Computed values

We ran r2SCAN+rVV10 on Y3MgIn4Te8 (R-3m) and found that its volume is 31.9 Å³/atom.

When ordered Sn0.5Si0.5O2 (I41/amd, No. 141) is calculated with r2SCAN+rVV10, the volume is 10.5 Å³/atom.

We ran DFT-r2SCAN on barium titanium niobium oxide (Ba3Ti4Nb4O21) (C2/c, No. 15) and found that its volume is 13.1 Å³/atom.

Experimentally, unstrained CuCrO2 (R-3m) has a volume of 10.91 Å³/atom (diffraction). We ran DFT-PBEsol on copper chromium oxide (CuCrO2) (Cmcm, No. 63) (+3% uniaxial strain along [100]) and found that its volume is 10.6 Å³/atom.

We ran DFT-r2SCAN on potassium promethium terbium oxide (K2PmTbO4) (P2/m, No. 10) and found that its volume is 16.8 Å³/atom.

When Sc2InTe (R3m) is calculated with mBEEF, the volume is 25.5 Å³/atom.

When Sr2PtAl3 (P63/mmc) is calculated with DFT-r2SCAN, the volume is 22.1 Å³/atom.

When sodium calcium zinc fluoride (Na2CaZnF6) (Fm-3m, No. 225) is calculated with DFT-PBEsol, the volume is 14.6 Å³/atom.

We ran r2SCAN+rVV10 on Cs2RbScBi2 intermetallic (Ibam, No. 72) and found that its volume is 46.0 Å³/atom.

We ran r2SCAN+rVV10 on Li2TeBr6 (P-31m) and found that its volume is 27.3 Å³/atom.

We ran DFT-PBEsol on Zr3In2 (R-3m) (at 2 GPa) and found that its volume is 21.3 Å³/atom.

When ordered In0.5Al1.5Te3 (Pm, No. 6) is calculated with DFT-r2SCAN, the volume is 33.9 Å³/atom.

When RbMn3O6 (C2/m) is calculated with r2SCAN+U, the volume is 14.9 Å³/atom.

We ran HSE12s on Ru7Ga3 intermetallic (C2/m, No. 12) and found that its volume is 13.4 Å³/atom.

When GaBNAs (P-6m2, No. 187) (at 2 GPa) is calculated with SevenNet-0+D3(BJ) (machine-learned potential) (remark: doubtful: it relaxed to a cell whose proportions differ from the given one's by over 8%), the volume is 14.3 Å³/atom.

When GeSi7C2 (R3m) is calculated with MACE-MPA-0 (machine-learned potential), the volume is 16.6 Å³/atom.

We ran r2SCAN+rVV10 on Li4(OH)3Cl (P21/m, No. 11) and found that its volume is 10.7 Å³/atom.

When Cr3C2 (Pnma) is measured, the volume is 8.98 Å³/atom (diffraction). We ran DFT-r2SCAN on Cr3C2 (Pnma) and found that its volume is 8.9 Å³/atom.

We ran r2SCAN+U on CrB4O6N (P63mc, No. 186) and found that its volume is 7.9 Å³/atom.

When Hf4NbRh3 intermetallic (Pmmm, No. 47) is calculated with DFT-r2SCAN, the volume is 17.7 Å³/atom.

We ran r2SCAN+rVV10 on cesium tin arsenide (CsSnAs) (C2/m, No. 12) and found that its volume is 33.9 Å³/atom.

When Cu3Ni intermetallic (I4/mmm, No. 139) is calculated with PET-OMat-S (machine-learned potential), the volume is 11.5 Å³/atom.

We ran MACE-MPA-0 (machine-learned potential) on YNiB2 (Amm2) (at 6 GPa) and found that its volume is 13.0 Å³/atom.

When ordered In0.25Ga0.75As0.75P0.25 (R3m, No. 160) is calculated with MACE-MPA-0 (machine-learned potential), the volume is 24.4 Å³/atom.